First-principles data

1. Cs4AmO4 (C2/m): r2SCAN mean atomic volume 25.0 Å^3/atom
2. monoclinic Y2Ni2Cu (C2/c): r2SCAN (remark: metallic, and in good metals electrons carry most of the heat) K/G 4.02, longitudinal acoustic velocity 4.32 km/s, transverse speed of sound 1.87 km/s, average elastic wave velocity vm 2.11 km/s, Debye temp. 240 K, minimum lattice thermal conductivity 0.66 W/(m K)
3. SnSiO3 (R-3): PET-OMat-S (machine-learned potential) bulk modulus 44 GPa
4. Zr6In5Al (Immm): r2SCAN ε1 at 633 nm 2.6, optical dielectric constant (imaginary part, 633 nm) 17
5. chalcopyrite MgSiP2, P self-interstitial (P_i), optimal growth conditions for forming the defect: r²SCAN with HSE06 band edges defect formation energy at mid-gap 2.54 eV
6. LiLa2FeO6 (R-3), Mo substituting for Fe, 1 in 4: PBEsol (remark: not the ground state) net spin magnetic moment per cell 8 μB, largest on-site spin moment 2.041 μB
7. orthorhombic WRuPtNi (Pmmm): r²SCAN-L (remark: doubtful: it includes the strain energy of another functional's geometry) E_mix (ref. WRu2Ni and WPt2Ni, both P4/mmm) -69.01 meV atom⁻¹
8. rhombohedral K2Mg(CO3)2 (R-3m): PBEsol E_form -1.97 eV/atom
9. monoclinic Li3USn2S6 (C2/m): r2SCAN U-projected spin moment magnitude from a calculation with spin-orbit coupling 1.11 μB
10. hexagonal YbAgGe (P-62m): vdW-DF2, Reuss's bound, as under hydrostatic pressure bulk modulus 43 GPa
11. CaYAg2 (P4/mmm): r2SCAN E_form -0.29 eV/atom
12. tetragonal zircon BiVO4, +1.6% uniaxial deformation along [100]: PBE0 computed minimum direct band gap 4.676 eV, strain energy per atom 1.712 meV atom⁻¹, uniaxial stress σ (positive in tension) 2.299 GPa
13. monoclinic Li3CuAl2O6 (C2/m): r2SCAN formation energy relative to the convex hull 11 meV atom⁻¹, cohesive energy per atom 5.13 eV/atom, D_calc 3.96 g/cc
14. melt-quenched amorphous silicon lanthanum oxynitride (Si0.93La0.07O0.281N1.123): r²SCAN+rVV10 (remark: a learned potential made the glass) material density 3.325 g/cc, Young's modulus E 209.530 GPa, ⟨CN_cation⟩ 4.231, average nearest-neighbor bond length 1.831 Å, formation energy E_f -1.477 eV/atom
15. La5Au4In (P4/mmm): r2SCAN reflectance at 450 nm 51 %, reflectance at 550 nm 63 %, reflectance at 633 nm 60 %, reflectance at 650 nm 59 %
16. GeP4S7 (P-3m1): rev-vdW-DF2 E_form -0.11 eV/atom
17. Sc2Co3Ga (P-3m1), (10-12) surface: RPBE (remark: on (10−12)) DFT-RPBE N2 dissociation barrier starting from the gas-phase molecule 0.00 eV
18. tetragonal CsMg4SbBi2 (P4/mmm): LDA mean atomic volume 31.1 Å^3/atom
19. tetragonal SrIrCoB2 (I-4m2): r²SCAN+rVV10 computed band gap Eg 0.00 eV
20. hexagonal ScPO4 (P6422): r2SCAN computed band gap Eg 5.73 eV [experiment: ScPO4 (I41/amd): optical gap = 7.0 eV (single crystal, excitonic)]
21. 1T-PdTe2: r2SCAN energy of cohesion 3.21 eV/atom
22. tetragonal Na3GaI4 (I4/mmm), +1.5% uniaxial deformation along [110]: PBEsol strain energy per atom 0.386 meV atom⁻¹, uniaxial stress σ (positive in tension) 0.277 GPa
23. Rb2ReF7 (C2/c): r2SCAN average Bader volume of Rb 26.1 Å^3, average Bader volume of Re 9.6 Å^3, average Bader volume of F 14.8 Å^3
24. monoclinic Lu8Y7FeO16(O2)8 (20-1) surface (Cm): r2SCAN surface energy σ 1.08 J m⁻²
25. amorphous SnO2, interstitial Cu, mean over sites: r2SCAN (remark: the same calculation in HSE06 failed its lab check; a learned potential made the glass) triple donor level (3+/2+) above Ev 0.21 eV, double donor level (2+/+) above Ev 1.71 eV
26. orthorhombic AuSnIrS3 (Cmcm): r2SCAN minimum iridium–sulfur bond distance d_min 2.35 Å, minimum gold–sulfur bond distance d_min 2.48 Å, minimum tin–sulfur bond distance d_min 2.60 Å
27. Fe(110)/B-terminated ZrB2(0001) interface: r²SCAN+rVV10 work of separation W_sep 5.62 J m⁻², work of adhesion (limited to the metal's work of cohesion) 5.62 J m⁻², contact angle 11 degrees, vertical distance across the interface 1.70 Å
28. hexagonal HoPdSn (P-62m): r2SCAN absorption cross section per unit volume of a small sphere in water from 400 to 700 nm 14 μm²/μm³, absorption cross section per unit volume of a small sphere in water from 700 to 1350 nm 3.1 μm²/μm³
29. hexagonal K6MnSe4 (P63mc): r²SCAN+rVV10 1D u_rms(K) at 298 K 0.160 Å, 1D u_rms(Mn) at 298 K 0.123 Å, 1D u_rms(Se) at 298 K 0.135 Å
30. Sr2GaGeN (P21/m): r2SCAN bulk modulus 53 GPa
31. monoclinic Ru2Rh6Pt (C2/m): r2SCAN per-atom electron population of the occupied Ru(4d) states 7.1, centroid of the occupied Ru 4d PDOS (EF = 0) -3.02 eV, per-atom electron population of the occupied Rh(4d) states 8.1, centroid of the occupied Rh 4d PDOS (EF = 0) -3.19 eV, per-atom electron population of the occupied Pt(5d) states 8.8, centroid of the occupied Pt 5d PDOS (EF = 0) -4.14 eV
32. orthorhombic Mg2CoRhAs2 (Ibam): r2SCAN Co 3d contribution to N(EF) in states per eV per Co atom 0.78, Rh 4d contribution to N(EF) in states per eV per Rh atom 0.43, As 4s contribution to N(EF) in states per eV per As atom 0.018, As 4p contribution to N(EF) in states per eV per As atom 0.38